Calculated properties

Within r²SCAN, MgGaSnS4 (space group Imma, no. 74) is found to have an avg. Bader charge (Mg) of 1.70 e, an avg. Bader charge (Ga) of 1.32 e, an avg. Bader charge (Sn) of 1.40 e and an avg. Bader charge (S) of -1.11 e.

Within r²SCAN+SOC, Ru2FeGa (space group Fm-3m, no. 225) is found to have a magnetic anisotropy constant K of 3.82 MJ/m³ and a magneto-crystalline anisotropy energy E_MCA of 1.3 meV per magnetic atom.

Within r²SCAN, BaPt2Ga4 (space group Immm, no. 71) is found to have a g(E_F) of 0.33 per eV per atom.

Within HSE06, corrected for spin-orbit coupling, Pt2Al3 (space group P-3m1, no. 164) is found to have a formation energy from the elements of -1.13 eV atom⁻¹. Experimentally, it has a formation enthalpy of -475 kJ/mol (quoted from the de Boer and Pretorius compilations).

Within r²SCAN, Co3N (space group P6322) (-1.5% biaxial strain in the (11-20) plane) (remark: doubtful) is found to have an energy relative to the unstrained structure of 5.071 meV per atom and a ⟨σ_∥⟩ (tension positive) of -5.739 GPa.

Nb5Si4 (space group P41212) was studied in r²SCAN (remark: metallic, and in good metals electrons carry most of the heat), where its Pugh's ratio B/G equals 1.97, its P-wave velocity V_P equals 6.96 km s⁻¹, its shear wave velocity equals 3.83 km s⁻¹, its average acoustic velocity equals 4.27 km s⁻¹, its Θ_D equals 507 K and its amorphous limit of the lattice thermal conductivity equals 1.3 W m⁻¹ K⁻¹.

InBr3 (space group C2/m, no. 12) (T/K = 600) was studied in r²SCAN+rVV10, where its frequency at 50% cumulative lattice thermal conductivity equals 29 cm⁻¹ and its frequency at 90% cumulative lattice thermal conductivity equals 78 cm⁻¹.

Within HSE06+D3, C10H22Cl4Se2Sn (space group C2/c, no. 15) (at a pressure of 0.5 GPa) is found to have a calculated energy band gap of 4.00 eV.

CaPb3 (space group Pm-3m, no. 221) was studied in PBEsol+SOC, where its median phonon energy weighted by contribution to the resistivity at 77 K equals 6.7 meV.

Within GGA-PBEsol, Sc3Au2Ga4 (space group C2/m) is found to have a formation energy from the elements of -0.73 eV atom⁻¹.

Sr2Mg3 (space group Cmce, no. 64) was studied in r²SCAN, where its orbital-resolved DOS at E_F for Sr 4d (eV⁻¹ per Sr atom) equals 0.99.

a PtAl2/Si(110) stack was studied in r²SCAN with HSE06 band edges (remark: this method failed its lab check), where its barrier height Φ_Bn equals 0.71 eV and its barrier height Φ_Bp equals 0.41 eV.

Within r²SCAN, Y2Pt5Cu2Au (space group P4/mbm, no. 127) is found to have an Au 5d orbital occupancy per atom of 9.6 and a DOS-weighted average of E − E_F over occupied Au 5d states of -4.38 eV.

BaBiAlSe4 (space group P2_1/m, no. 11) was studied in HSE, where its calculated energy band gap equals 2.07 eV.

Within r²SCAN+rVV10, Imm2 Cu2SnTe3(010) on Cmcm CaSO4(100) is found to have a shortest film–substrate distance of 2.49 Å and a dipole-induced potential shift at the interface of -0.194 eV.

Within GGA-PBEsol, the (10-10) surface of YNi4Ga2Al (space group R-3m, no. 166) (d_slab = 5.8 Å) is found to have an average nearest-neighbour interatomic distance of 2.429 Å, a separation of the film's two opposite outermost atomic planes of 5.306 Å and a min. internuclear distance of 2.208 Å.

ThCu2Si2 (space group I4/mmm, no. 139) was studied in r²SCAN, where its λ at the reflectance dip equals 690 nm and its reflectance R(λ_dip) equals 49 %.

Within GGA-PBEsol, MgZn3Se2Te2 (space group P3m1, no. 156) is found to have a C13 of 31.17 GPa, a C33 of 101.1 GPa, a C44 of 15.87 GPa, a ν (Hill average) of 0.323, a longitudinal sound velocity v_l (polycrystalline) of 3.934 km s⁻¹ and a polycrystalline shear wave velocity of 2.011 km s⁻¹.

TiGa3(001) on an InN(11-20) substrate was studied in r²SCAN+rVV10, where its shortest film–substrate distance equals 1.85 Å and its dipole-induced potential shift at the interface equals -0.08 eV.

Within TASK, Ba2CaAlGaP4 (space group Cm, no. 8) is found to have an average electron effective mass of 0.33 m0.

Within r²SCAN, DyPdIn (space group P-62m, no. 189) is found to have an elastic stiffness constant C11 of 136 GPa, an elastic stiffness constant C12 of 83.0 GPa, an elastic stiffness constant C13 of 83.0 GPa, an elastic stiffness constant C33 of 110 GPa and an elastic stiffness constant C44 of 45.2 GPa.

Within r²SCAN+rVV10, Cs10Te4Se (space group I4/m, no. 87) is found to have a Se 4p orbital occupancy per atom of 5.4 and a selenium 4p band centre (filled states only, valence band top at zero) of -0.29 eV.

Y2RuO6 (space group P2_1/c, no. 14) (T/K = 600) was studied in r²SCAN, where its a-axis phonon thermal conductivity κ_ph equals 1.9 W m⁻¹ K⁻¹, its LTC along the b-axis equals 2.2 W m⁻¹ K⁻¹ and its κ_lat (c axis) equals 1.6 W m⁻¹ K⁻¹.

Y5Ru2O12 (space group C2/m, no. 12) was studied in r²SCAN, where its net spin moment equals 0.00 μB per atom.